ZrPo (NiAs type, P63/mmc, 4 atoms per cell, 298 K) by measurement -> conventional cell volume 97.2 Å³
La2O3 (P-3m1, 5 atoms per cell, powder X-ray diffraction) by measurement -> conventional cell volume 82.11 Å³
Ca4PtO6 (R-3c, hexagonal axes, 66 atoms per cell, 296 K, diffraction) by measurement -> conventional cell volume 849.5 Å³
Cu3VS4 (P-43m, Z = 1) by measurement -> conventional cell volume 154.9 Å³